{"compound": "orthorhombic LuRbF4", "space_group": "Pmma", "method": "r2SCAN", "density ρ [g/cm^3]": 5.23, "cohesive energy of the solid [eV per atom]": 5.36}
{"compound": "cubic SrSnO3", "space_group": "Pm-3m", "method": "r2SCAN", "CBM effective mass [mₑ]": 0.23}
{"compound": "rhombohedral RhNaO2", "space_group": "R-3m", "method": "MACE-MPA-0 (machine-learned potential)", "lowest optical-branch frequency at the BZ center (negative for an imaginary mode) [cm-1]": -122.4}
{"compound": "orthorhombic SrKCl3", "space_group": "Pnma", "method": "GW (G₀W₀@r²SCAN)", "calculated band gap [eV]": 8.6}
{"compound": "WSeTe", "space_group": "P-3m1", "system": "sheet, 2 layers", "method": "HSE06@PBE", "calculated band gap [eV]": 1.3}
{"compound": "cooperite (PtS)", "system": "+1% axial strain along [001] at fixed cross-section", "method": "PBEsol", "calculated min. direct gap [eV]": 0.430, "experiment": "unstrained PtS (P42/mmc): band gap = 0.64 eV (thermal gap)"}
{"compound": "tetragonal NiLaBN", "space_group": "P4/nmm", "system": "Zn replacing Ni, 1 of 8 replaced", "method": "PBE", "ΔE_sub [eV]": 1.2}
{"compound": "rhombohedral PtSrCl6", "space_group": "R-3m", "method": "r²SCAN+D3", "average volume per atom [Å³/atom]": 26}
{"compound": "tetragonal ordered FeSe0.5Te0.5", "space_group": "P4/nmm", "system": "2D sheet, 2 monolayers", "method": "PBE+D3(BJ)", "cleaving energy [J/m²]": 0.6}
{"compound": "hexagonal RuTi5Sb3", "space_group": "P63/mcm", "method": "r2SCAN", "magnetic moment per atom [Bohr magnetons per atom]": 0.0}
{"compound": "monoclinic CoSrGe2O6", "space_group": "C2/c", "method": "r²SCAN+U", "density ρ [g/cm^3]": 5.10, "decomposition energy (negative if stable) [meV/atom]": -6}
{"compound": "cubic Laves phase Pt2La", "method": "PBEsol", "average volume per atom [Å³/atom]": 19, "experiment": "volume = 19.43 Å³/atom (diffraction)"}